Computed values

| Formula | Space group | Case | Functional | Result | lab value |
|---|---|---|---|---|---|
| trigonal Sn<sub>3</sub>S<sub>5</sub>Se | #157 | -1.5% biaxial strain in the (0001) plane | PET-OMAD-S+D3(BJ) (machine-learned potential) | wavenumber of the lowest-lying optical phonon at the Brillouin zone centre (negative if imaginary) 58.36 cm-1 | - |
| orthorhombic La<sub>2</sub>Pt<sub>4</sub>ZnAg<sub>3</sub> | #21 | - | PBEsol | wavenumber of the lowest-lying optical phonon at the Brillouin zone centre (negative if imaginary) 36.71 cm-1 | - |
| L12 Ni3Fe | Pm-3m | +2.4% biaxial strain in the (001) plane | LDA | wavenumber of the lowest-lying optical phonon at the Brillouin zone centre (negative if imaginary) 178.7 cm-1 | - |
| tetragonal cesium tellurate (Cs<sub>2</sub>TeO<sub>4</sub>) | #139 | - | HSE06 | wavenumber of the lowest-lying optical phonon at the Brillouin zone centre (negative if imaginary) 71.13 cm-1 | - |
| AgO3Se | P2_1/m, #11 | +4.5% isotropic strain within the (001) plane | r2SCAN | wavenumber of the lowest-lying optical phonon at the Brillouin zone centre (negative if imaginary) -280.2 cm-1 | - |
| orthorhombic In<sub>2</sub>BiSbS<sub>6</sub> | #31 | - | PBEsol | wavenumber of the lowest-lying optical phonon at the Brillouin zone centre (negative if imaginary) 21.28 cm-1 | - |
| MgSc2Se4 | I-42m | - | LDA | wavenumber of the lowest-lying optical phonon at the Brillouin zone centre (negative if imaginary) 60.09 cm-1; mean clamped-ion dielectric constant 5.912; mean long-wavelength refractive index 2.432; signed birefringence (n<sub>ε</sub> − n<sub>ω</sub>) -0.090 | - |
| chalcopyrite copper indium telluride | - | - | r2SCAN | wavenumber of the lowest-lying optical phonon at the Brillouin zone centre (negative if imaginary) 51.25 cm-1; isotropic average of the lattice thermal conductivity tensor at 300 K 7.791 W m-1 K-1; phonon thermal conductivity perpendicular to the c-axis at 300 K 7.782 W m-1 K-1; lattice thermal conductivity in the c direction at 300 K 7.808 W m-1 K-1; average lattice thermal conductivity of the isotopically pure crystal at 300 K 7.888 W m-1 K-1 | thermal conductivity 4.9 W/(m K) (chalcopyrite, 300 K), thermal conductivity 5.4 W/(m K) (300 K) |
| monoclinic Rb<sub>2</sub>ThCl<sub>4</sub>IBr | #8 | on the lattice of Cs2ThCl4IBr | PBEsol | wavenumber of the lowest-lying optical phonon at the Brillouin zone centre (negative if imaginary) 14.33 cm-1 | - |
| tetragonal LiAsN<sub>2</sub> | #122 | - | vdW-DF-cx | wavenumber of the lowest-lying optical phonon at the Brillouin zone centre (negative if imaginary) 273.6 cm-1 | - |
| rhombohedral In<sub>2</sub>Al<sub>3</sub>As<sub>4</sub>Sb | #160 | - | PBEsol | wavenumber of the lowest-lying optical phonon at the Brillouin zone centre (negative if imaginary) 32.46 cm-1; isotropic average of the lattice thermal conductivity tensor at 300 K 14.61 W m-1 K-1; phonon thermal conductivity perpendicular to the c-axis at 300 K 17.30 W m-1 K-1; average lattice thermal conductivity of the isotopically pure crystal at 300 K 14.65 W m-1 K-1 | - |
| rhombohedral Ta<sub>2</sub>Ti<sub>3</sub>Ge | #166 | - | PBEsol | wavenumber of the lowest-lying optical phonon at the Brillouin zone centre (negative if imaginary) 46.78 cm-1 | - |
| hexagonal ZrScZn<sub>4</sub> | #186 | - | PBEsol | wavenumber of the lowest-lying optical phonon at the Brillouin zone centre (negative if imaginary) 76.23 cm-1 | - |
| cubic Sr<sub>6</sub>ZrO<sub>8</sub> | #225 | at 8 GPa | r2SCAN | wavenumber of the lowest-lying optical phonon at the Brillouin zone centre (negative if imaginary) 74.80 cm-1; isotropic average of the lattice thermal conductivity tensor at 300 K 8.651 W m-1 K-1; average lattice thermal conductivity of the isotopically pure crystal at 300 K 8.691 W m-1 K-1 | - |
| tetragonal Y<sub>2</sub>ZnIn | #123 | -2.4% uniaxial strain along [001] | PBEsol | wavenumber of the lowest-lying optical phonon at the Brillouin zone centre (negative if imaginary) 105.7 cm-1 | - |
| FeNi5 | P4/mmm | - | EAM (force field) | wavenumber of the lowest-lying optical phonon at the Brillouin zone centre (negative if imaginary) 110.4 cm-1 | - |
| monoclinic Sn<sub>2</sub>SiGe<sub>5</sub> | #8 | - | PET-MAD-S 1.6 (machine-learned potential) | wavenumber of the lowest-lying optical phonon at the Brillouin zone centre (negative if imaginary) 50.28 cm-1 | - |
| tetragonal SrPbWMoO<sub>8</sub> | #82 | - | BEEF-vdW | wavenumber of the lowest-lying optical phonon at the Brillouin zone centre (negative if imaginary) 58.99 cm-1 | - |
| trigonal Ti<sub>3</sub>Pt<sub>3</sub>Sn<sub>2</sub>Si | #156 | - | r2SCAN | wavenumber of the lowest-lying optical phonon at the Brillouin zone centre (negative if imaginary) 68.43 cm-1; isotropic average of the lattice thermal conductivity tensor at 300 K 12.73 W m-1 K-1; phonon thermal conductivity perpendicular to the c-axis at 300 K 13.44 W m-1 K-1; lattice thermal conductivity in the c direction at 300 K 11.32 W m-1 K-1; average lattice thermal conductivity of the isotopically pure crystal at 300 K 12.94 W m-1 K-1 | - |
| tetragonal Na<sub>2</sub>MgSnSe<sub>4</sub> | #82 | at 1.5 GPa | r2SCAN | wavenumber of the lowest-lying optical phonon at the Brillouin zone centre (negative if imaginary) 57.65 cm-1; mean clamped-ion dielectric constant 4.767; mean long-wavelength refractive index 2.183; signed birefringence (n<sub>ε</sub> − n<sub>ω</sub>) -0.032 | - |
| Nb2SiC | P63/mmc | - | PET-OMAD-S (machine-learned potential) | wavenumber of the lowest-lying optical phonon at the Brillouin zone centre (negative if imaginary) 104.7 cm-1 | - |
| La4Cd3Ga | R-3m | - | PET-OMAD-S (machine-learned potential) | wavenumber of the lowest-lying optical phonon at the Brillouin zone centre (negative if imaginary) 29.25 cm-1 | - |
| delafossite LaCuO<sub>2</sub> | - | +2.4% biaxial strain in the (0001) plane | HSE06 | wavenumber of the lowest-lying optical phonon at the Brillouin zone centre (negative if imaginary) 110.0 cm-1 | - |
| cubic TiFe<sub>2</sub>Pb | #225 | - | BEEF-vdW | wavenumber of the lowest-lying optical phonon at the Brillouin zone centre (negative if imaginary) 193.0 cm-1 | - |